First-principles data

Q: What does GGA-PBEsol give for fcc Ir (space group Fm-3m) (at 8 GPa)?
A: The DOS near E$_{F}$ (about ±0.2 eV) is 0.887 states/eV per atom, the mean magnitude of the group velocity on the Fermi surface is 8.061 10⁵ m/s, the isotropic shear modulus μ (Hill approximation) is 260.8 GPa, the aggregate Young's modulus Y (VRH) is 650.8 GPa, the elastic stiffness coefficient c$_{11}$ is 703.4 GPa and the elastic stiffness coefficient c$_{12}$ is 292.9 GPa.
In the lab, Ir (Fm-3m) at ambient pressure shows a shear modulus of 209 GPa (polycrystal, 298 K), a Young's modulus of 510 GPa (298 K, annealed) and a C11 of 580 GPa (single crystal, 300 K). In the lab, Ir (fcc, Fm-3m) at ambient pressure shows a C12 of 242 GPa (298 K).

Task: estimate the r²SCAN result for A15 Nb$_{3}$Ge (remark: the magnetic order is undecided).
Answer: maximum local magnetic moment 0.09 Bohr magnetons, μ$_{0M}$ 0.09 T, absolute value of the spin polarization at E$_{F}$ 9 % and FM stabilisation energy against the most favourable competing order 1 meV per magnetic atom

Q: What does r2SCAN, from the optical spectrum give for SrPtIn$_{4}$ (space group #63)?
A: The Drude plasma frequency is 4.80 eV.

Q: What does r²SCAN give for KCaAs (space group #194)?
A: The density ρ is 3.16 g/cm³, the energy relative to competing phases is 101 meV per atom and the energy of cohesion is 2.87 eV per atom.